DFT results

Q: What does PET-OMAD-S+D3(BJ) (machine-learned potential) give for C10H12O8 [P-1]?
A: The atomic volume is 9.5 A^3/atom.
Measurements on C10H12O8 (P-1) find a volume of 9.75 Å³/atom (110 K, diffraction).

Task: estimate the r²SCAN+DMFT at 600 K with a fixed double counting, paramagnetic result for cobalt germanide (Co3Ge) [Fm-3m] (double counting: fixed, bands: r2scan, kelvin: 600).
Answer: E_g (DMFT, paramagnetic) 0.0 eV, maximum single-axis long-lived local moment of the paramagnetic phase from DMFT 1.05 Bohr magnetons and largest single-axis instantaneous local moment from dynamical mean-field theory 1.62 Bohr magnetons

Task: estimate the DFT (PBEsol) result for YSF [P-6m2].
Answer: low-frequency dielectric constant 16.9

Task: estimate the PBE0 result for Al on Si's site in Si2N2O [Cmc21].
Answer: (0/+1) donor level above the valence band 0.43 eV and (-1/0) acceptor level above the valence band 1.16 eV

Q: What does r²SCAN+rVV10 give for monolayer WSSe (S side down) contacted by Au(111)?
A: The rigid work of separation is 0.609 J/m^2, the equilibrium interlayer distance d_eq is 2.85 Å, the contact work function is 5.25 eV and the change in vacuum level upon adsorption of the 2D material is -1.29 eV.

Q: What does r2SCAN meta-GGA give for Cu2Rb2SSe [Amm2]?
A: The electron band mass is 0.39 m_e.

Q: What does r²SCAN+rVV10 give for BaBe(CN2)2 [Pnma]?
A: The atomic volume is 13.6 A^3/atom.

Q: What does r²SCAN + SOC give for ZnCu2GeTeS3 [Cm]?
A: The spin-orbit-induced spin splitting in the valence band is 5 meV, the spin-splitting coefficient α_VB is 0.42 eV Å, the spin splitting Δ_CB is 11 meV and the coefficient α of the linear-in-k spin splitting in the conduction band is 0.55 eV Å.

Task: estimate the r²SCAN shifted to the HSE06 gap result for rubidium mercury scandium fluoride (RbHgScF6) [P312].
Answer: refractive index perpendicular to the c axis at 589 nm 1.49 and refractive index for 589 nm light polarised parallel to the c-axis 1.45

Q: What does r²SCAN with HSE06 band edges give for N_Zn in orthorhombic zinc silicon nitride [Pna21]?
A: The (-2/-1) double acceptor level above the valence band is 3.72 eV, the (-2/-1) double acceptor level below the conduction band is 1.13 eV, the (-3/-2) triple acceptor level above the valence band is 4.09 eV and the (-3/-2) triple acceptor level below the conduction band is 0.76 eV.

Task: estimate the r2SCAN meta-GGA result for P_C in TiSiC2 [P-4m2] (P doping level: 12.5%).
Answer: total spin moment per cell 0.984 Bohr magnetons and maximum atom-resolved spin moment 0.144 Bohr magnetons

Task: estimate the DFT (PBEsol) result for Pd2V2GeSi [Pmc21].
Answer: wavenumber of the lowest-lying optical phonon at the Brillouin zone centre (negative if imaginary) 97.08 cm⁻¹

Q: What does r²SCAN + SOC give for mobile electrons in indium monosulfide (InS) [Pnnm]?
A: The S at carrier concentration 1e+18 cm⁻³ and T = 300 K is -441 μV/K, the S at carrier concentration 1e+19 cm⁻³ and T = 300 K is -248 μV/K and the S at carrier concentration 1e+20 cm⁻³ and T = 300 K is -91 μV/K.

Q: What does r²SCAN+U give for ferrous oxide (FeO) [Immm]?
A: The ρ is 5.84 g/cm^3.
Experiment gives FeO (rock-salt, Fm-3m) a density of 5.87 g/cm³ (298 K, wuestite Fe_xO, nominally FeO, X-ray density).

Q: What does BEEF-vdW give for intermetallic LaAgIn2Al [I-4m2]?
A: The formation energy is -0.27 eV/atom.

Task: estimate the r2SCAN meta-GGA result for intermetallic TiMnRhGa [I-4m2].
Answer: electron occupation of the 4s subshell per gallium atom 1.2, barycentre of the filled part of the Ga 4s band referenced to the valence band edge E_v -7.57 eV, electron occupation of the 4p subshell per gallium atom 2.8 and barycentre of the filled part of the Ga 4p band referenced to the valence band edge E_v -3.41 eV

Task: estimate the r2SCAN meta-GGA result for Zr6WTe2 [P-62m].
Answer: W-projected spin moment magnitude from a calculation with spin-orbit coupling 0.19 Bohr magnetons and total spin moment M_spin with spin–orbit coupling (SOC) 1.05 μB per formula unit

Task: estimate the r2SCAN meta-GGA result for barium calcium germanide (BaCaGe) [P4/nmm] (for T = 600 K).
Answer: heat-carrier mean free path (median) 2.1 nm, thermal-conductivity-weighted median phonon group velocity 1.7 km s⁻¹ and thermal-conductivity-weighted median phonon lifetime 1.5 ps

Task: estimate the r2SCAN meta-GGA result for yttrium cobalt titanium nitride (Y2CoTi2N5) [C2/m].
Answer: maximum on-site magnetic moment 1.83 Bohr magnetons, magnetic polarization J 0.00 T, absolute spin polarisation at the Fermi level 0.00 % and FM stabilisation energy against the most favourable competing order -48 meV per magnetic atom

Task: estimate the r2SCAN meta-GGA result for Y2CoZn16 [R3m].
Answer: atomic volume 15.3 A^3/atom

Q: What does r²SCAN+rVV10 give for a-ZrO2-GeO2-BaO (30 mol% GeO2 and 23 mol% BaO, balance ZrO2) (remark: a learned potential made the glass)?
A: The mass density is 5.054 g/cm^3, the tensile modulus is 78.7 GPa, the average cation CN is 5.99, the mean bond distance is 2.261 Å and the ΔE_form is -3.01 eV/atom.

Q: What does r²SCAN+rVV10 give for freieslebenite PbAgSbS3?
A: The net spin moment is 0.00 μB/atom.

Task: estimate the SCAN result for vanadium boride (V3B2) [P4/mbm] ((001) biaxial strain, ε = -0.8%).
Answer: optical reflectivity at a wavelength of 589 nm 54.27 %, RI at 589 nm 3.602, Im(ñ) at 589 nm 3.214, RI at 193 nm 1.990 and Im(ñ) at 193 nm 2.425

Q: What does r²SCAN shifted to the HSE06 gap + SOC give for thallium mercury tin telluride (Tl2HgSnTe4) [I-42m]?
A: The computed absorption onset relative to the band gap is 0.48 eV, the E_onset (direct absorption, α = 10/μm) is 1.41 eV, the 589 nm absorption coefficient due to k-conserving transitions is 28 per μm and the theoretical maximum power conversion efficiency of a 0.5 μm thick solar cell from direct absorption is 7.1 %.

Task: estimate the r2SCAN meta-GGA result for NiMn2Se4 [Fd-3m].
Answer: intraband plasma frequency 2.55 eV, rms Fermi velocity ⟨v_F²⟩^(1/2) 3.12 ×10⁵ m/s, ρλ 28.2 ×10⁻¹⁶ Ω m² and spin polarisation of the current 98 %

Q: What does r²SCAN+rVV10 give for a SrTiO3(110)/rhombohedral LaAlO3(10-14) stack?
A: The ideal work of separation is 3.52 J/m^2, the minimum distance across the interface d_min is 1.89 Å and the dipole-induced potential shift at the interface is 0.0953 eV.

Q: What does r²SCAN + SOC give for mobile electrons in wurtzite-stannite SnHgAg2Se4 (remark: The undoped crystal's own electrons and holes change the coefficient by 10 μV/K or more up to 10¹⁸ per cm³ at 300 K, up to 10¹⁹ at 600 K and up to 10¹⁹ at 900 K, and the second set's often at heavier doping and lower temperature too. Those values hang on the gap, and on giving electrons and holes the same relaxation time. r2SCAN usually makes a gap too narrow. HSE06 gives these bands a gap of 0.41 eV)?
A: The S at carrier concentration 1e+18 cm⁻³ and T = 900 K is -61 μV/K and the S at carrier concentration 1e+19 cm⁻³ and T = 900 K is -79 μV/K.

Q: What does PBE0 give for strontium silver zirconium oxide (Sr23AgZr4O32) [Cmmm]?
A: The ρ is 4.83 g/cm^3 and the energy relative to competing phases is 31 meV atom⁻¹.

Task: estimate the DFT (PBEsol) result for CaAu2Al [P63/mmc].
Answer: atomic volume 20.1 A^3/atom

Q: What does rigid-ion Morse (force field) give for SnGeSiO6 [P312]?
A: The wavenumber of the lowest-lying optical phonon at the Brillouin zone centre (negative if imaginary) is 190.0 cm⁻¹.

Q: What does r2SCAN meta-GGA give for intermetallic Ni4CuSn [C2/m]?
A: The modulus of rigidity (G) is 63.2 GPa, the tensile modulus is 170 GPa, the Poisson's ratio ν is 0.35, the ρ is 9.59 g/cm^3, the bulk modulus (K) is 186 GPa and the universal anisotropy index A^U is 1.2.

Task: estimate the r²SCAN+D3(BJ) result for a sheet of H3OBr [R3m] (1 layer).
Answer: energy of cleavage 0.19 J/m^2